[r²SCAN+rVV10] P63/mmc WS2(0001) on P42/mmc PtS(112): W_sep = 0.38 J/m², shortest film–substrate distance = 3.09 Å, interfacial dipole = -0.20 eV
[r²SCAN+U] Sr2Fe2F10·H2O (Cmce): 3d orbital population per Fe atom (occupied states) = 5.5, occupied Fe 3d band centre relative to the VBM = -5.08 eV, 2p orbital population per O atom (occupied states) = 5.1, occupied O 2p band centre relative to the VBM = -3.32 eV, 1s orbital population per H atom (occupied states) = 0.3, occupied H 1s band centre relative to the VBM = -6.37 eV
[r2SCAN] Be2Zn (Fd-3m): formation energy = 0.04 eV per atom
[r2SCAN] Ba2Pd6AuGe (C2/m): mean Bader atomic volume of barium = 26.2 Å3, mean Bader atomic volume of palladium = 21.2 Å3, mean Bader atomic volume of gold = 25.2 Å3, mean Bader atomic volume of germanium = 16.6 Å3
[PBEsol] HgAsP (R3m): mean atomic volume = 23.7 Å3/atom
[GLLB-SC] Ga3AlN4 (P3m1), uniaxially strained by -0.8% along [0001]: effective mass of electrons = 0.23 m0
[r²SCAN+rVV10] C18H10Cl2N4O4 (P-1): principal EFG component Vzz at the Cl site = 36.0 ×10²¹ V/m², ηQ(Cl) = 0.08, magnitude of e²qQ/h at the Cl site = 71.0 MHz, highest pure quadrupole resonance frequency of chlorine = 35.6 MHz
[r2SCAN] SrCu2Sn2 (C2/m): Tc using a Morel–Anderson pseudopotential μ* of 0.10 = 0.44 K, Tc using a Morel–Anderson pseudopotential μ* of 0.16 = 0.00 K
[r2SCAN] Ni2PdSi4 (R-3m): bulk modulus K = 170 GPa
[PET-MAD-S 1.6 (machine-learned potential)] Cd4ZnS4Se (R3m): softest optical mode frequency at q = 0 (negative if unstable) = 27.50 1/cm
[MS2] KLaSe2 (R-3m): calculated smallest valence-to-conduction band gap at the same k-point = 2.882 eV
[r2SCAN] La2RhGa7 (P-4m2): lanthanum 5d density of states at the Fermi energy per eV per lanthanum atom = 0.49, lanthanum 4f density of states at the Fermi energy per eV per lanthanum atom = 0.084, rhodium 4d density of states at the Fermi energy per eV per rhodium atom = 0.65, gallium 4s density of states at the Fermi energy per eV per gallium atom = 0.036, gallium 4p density of states at the Fermi energy per eV per gallium atom = 0.19
[r2SCAN] CaSnN2 (R-3m), calculated at 600 K: lattice thermal conductivity along the a axis within a single 100 nm grain = 6.8 W m⁻¹ K⁻¹, κL along b in a single 100 nm grain = 6.8 W m⁻¹ K⁻¹, c-axis κph within one 100 nm crystallite = 4.0 W m⁻¹ K⁻¹
[r²SCAN+rVV10 with HSE06 band edges] AlInP2 (001) (P-4m2) [zincblende (100)]/ThOSe (001) (P4/nmm) junction: valence band offset (AlInP2 relative to ThOSe) = 0.63 eV, conduction band offset (AlInP2 relative to ThOSe) = 1.50 eV
[r2SCAN] Na4Sc3VSe8 (R-3m): total magnetic moment per atom = 0.00 μB/atom
[r²SCAN+rVV10] monolayer InSe on Pd(111): energy per unit area to separate the interface into unrelaxed slabs = 1.209 J/m², interlayer distance = 2.254 Å, contact work function = 5.330 eV, vacuum level shift on adding the 2D layer = -0.557 eV
[LDA] VNb2TaC4 (Pmmm) (remark: doubtful: it includes the strain energy of another functional's geometry): formation energy = -0.57 eV per atom
[r²SCAN+U] BaCuOsO5 (C2/c): DOS(EF) (with SOC) = 0.34 per eV per atom
[PBEsol] D022 VNi3, under biaxial strain of -0.75% in the (001) plane: mean atomic volume = 10.7 Å3/atom; vs measured: unstrained VNi3 (I4/mmm): volume = 11.31 Å³/atom (diffraction)
[r2SCAN] SnP2N4 (Cmm2), calculated at 600 K: lattice thermal conductivity κL in the a direction = 6.3 W m⁻¹ K⁻¹, κL,b = 6.1 W m⁻¹ K⁻¹, κL,c = 6.4 W m⁻¹ K⁻¹
[r2SCAN] V6CoP (Pm-3): total magnetic moment per atom = 0.00 μB/atom
[a dielectric-dependent hybrid + SOC] interface of BiScO3 with SrHfxSn1−xO3 (x = 0.5) on a (001) Ba0.5Pb0.5SnO3 substrate: valence band offset (BiScO3 relative to SrHf0.5Sn0.5O3) = 1.271 eV, calculated bandgap of BiScO3 = 3.432 eV, calculated bandgap of SrHf0.5Sn0.5O3 = 6.609 eV
[r²SCAN+rVV10] La4GeP2S (P2/m): average QTAIM charge of La = 1.65 e, average QTAIM charge of Ge = -1.70 e, average QTAIM charge of P = -1.74 e, average QTAIM charge of S = -1.43 e
[PBE0] α-Al2O3 (R-3c), C on Al's site next to Ca on Al's site: (+1/0) defect level above the top of the valence band = 1.42 eV, (0/−1) defect level above the top of the valence band = 5.64 eV, (−1/−2) defect level above the top of the valence band = 5.79 eV, (−2/−3) defect level above the top of the valence band = 6.70 eV